{"formula": "Ni4Si7C", "sg": "P-43m", "xc": "DFT (r2SCAN)", "atomic volume [Å^3/atom]": 12.4}
{"formula": "Ag2CoI4", "sg": "I-42m", "xc": "r2SCAN+U+rVV10", "atomic volume [Å^3/atom]": 35.1}
{"formula": "TaPd2Au", "sg": "I4/mmm", "xc": "DFT (r2SCAN)", "atomic volume [Å^3/atom]": 15.8}
{"formula": "MgZn2O3", "sg": "I4/mmm", "case": "(001) biaxial strain, ε = +1.6%", "xc": "PET-MAD-S 1.6 (machine-learned potential)", "atomic volume [Å^3/atom]": 9.7}
{"formula": "C4HN5", "sg": "P21/c", "case": "uniaxial strain ε = +1.5% along [100]", "xc": "r2SCAN+D3(BJ)", "atomic volume [Å^3/atom]": 12.3, "measured": "unstrained C4HN5 (P21/c): volume = 12.72 Å³/atom (200 K, diffraction)"}
{"formula": "Sc2GeS4", "sg": "R-3m", "xc": "r2SCAN+D3(BJ)", "atomic volume [Å^3/atom]": 22.6}
{"formula": "orthorhombic barium metasilicate", "xc": "DFT (r2SCAN)", "atomic volume [Å^3/atom]": 16.1}
{"formula": "MoOBr2I2", "sg": "C2/m", "case": "(001) biaxial strain, ε = +0.75%", "xc": "rVV10", "atomic volume [Å^3/atom]": 28.5}
{"formula": "CrS2 (chromium disulfide)", "sg": "R3m", "xc": "r2SCAN+rVV10", "atomic volume [Å^3/atom]": 16.2}
{"formula": "SrO2 (strontium peroxide)", "sg": "I4/mmm", "xc": "DFT (r2SCAN)", "atomic volume [Å^3/atom]": 14.0, "measured": "volume = 13.76 Å³/atom (diffraction)"}
{"formula": "ZnSnAs2 (zinc tin arsenide)", "sg": "Cm", "xc": "DFT (PBEsol)", "remark": "doubtful: it relaxed to a cell whose proportions differ from the given one's by over 8%", "atomic volume [Å^3/atom]": 25.0, "measured": "ZnSnAs2 (I-42d): volume = 25.04 Å³/atom (diffraction)"}
{"formula": "LiC6", "sg": "P6/mmm", "xc": "DFT (r2SCAN)", "atomic volume [Å^3/atom]": 8.4}
{"formula": "Pt3In7", "sg": "Im-3m", "xc": "DFT (r2SCAN)", "atomic volume [Å^3/atom]": 21.5, "measured": "volume = 20.95 Å³/atom (293 K, diffraction)"}
{"formula": "PdIn2Br4Cl2", "sg": "I4/mmm", "case": "uniaxial strain ε = -1% along [001]", "xc": "hybrid DFT (HSE06)", "atomic volume [Å^3/atom]": 29.7}
{"formula": "Ba12In3O4", "sg": "Im-3", "xc": "r2SCAN+rVV10", "atomic volume [Å^3/atom]": 34.7}
{"formula": "ZrCrPd14", "sg": "P4/mmm", "xc": "DFT (r2SCAN)", "atomic volume [Å^3/atom]": 15.2}
{"formula": "CaLa2Zn4Si4", "sg": "Immm", "xc": "DFT (r2SCAN)", "atomic volume [Å^3/atom]": 20.2}
{"formula": "NdCo2Cd", "sg": "Pmma", "xc": "PET-OMat-S (machine-learned potential)", "atomic volume [Å^3/atom]": 18.9}
{"formula": "rock-salt ZnO", "sg": "Fm-3m", "xc": "DFT (r2SCAN)", "atomic volume [Å^3/atom]": 9.7, "measured": "ZnO (P63mc): volume = 11.90 Å³/atom (293 K, diffraction)"}
{"formula": "Ge5Si2", "sg": "R3m", "case": "at 3 GPa", "xc": "GFN1-xTB (tight binding)", "atomic volume [Å^3/atom]": 22.8}
{"formula": "Co12Cu3Pd", "sg": "P-6m2", "xc": "PET-OMat-S (machine-learned potential)", "atomic volume [Å^3/atom]": 11.3}
{"formula": "ordered Sn0.5Si0.5O2", "sg": "Cmmm", "xc": "rMS-RPBEl", "atomic volume [Å^3/atom]": 10.1}
{"formula": "AlSiCN", "sg": "P3m1", "xc": "DFT (r2SCAN)", "atomic volume [Å^3/atom]": 10.6}
{"formula": "Ba2SnSbAs", "sg": "P21/m", "xc": "r2SCAN+rVV10", "atomic volume [Å^3/atom]": 38.3}
{"formula": "Ti2VTc", "sg": "Fm-3m", "xc": "DFT (r2SCAN)", "atomic volume [Å^3/atom]": 15.3}
{"formula": "Ge6SSe4Te", "sg": "Cm", "case": "pressure: 1.5 GPa", "xc": "PET-OMAD-S (machine-learned potential)", "atomic volume [Å^3/atom]": 21.7}
{"formula": "La4Ir2Sn", "sg": "Cmcm", "xc": "DFT (r2SCAN)", "atomic volume [Å^3/atom]": 30.6}
{"formula": "GeTa2O7", "sg": "P21/c", "xc": "r2SCAN+rVV10", "atomic volume [Å^3/atom]": 11.0}
{"formula": "Ag3GeS4", "sg": "I-42m", "xc": "DFT (LDA)", "atomic volume [Å^3/atom]": 21.0}
{"formula": "YScNb2Ge2", "sg": "P4mm", "xc": "DFT (r2SCAN)", "atomic volume [Å^3/atom]": 20.2}
{"formula": "SrYIr4", "sg": "F-43m", "xc": "DFT (r2SCAN)", "atomic volume [Å^3/atom]": 18.4}
{"formula": "zinc-blende CdS", "sg": "F-43m", "xc": "r2SCAN+rVV10", "atomic volume [Å^3/atom]": 25.0, "measured": "volume = 24.81 Å³/atom (diffraction)"}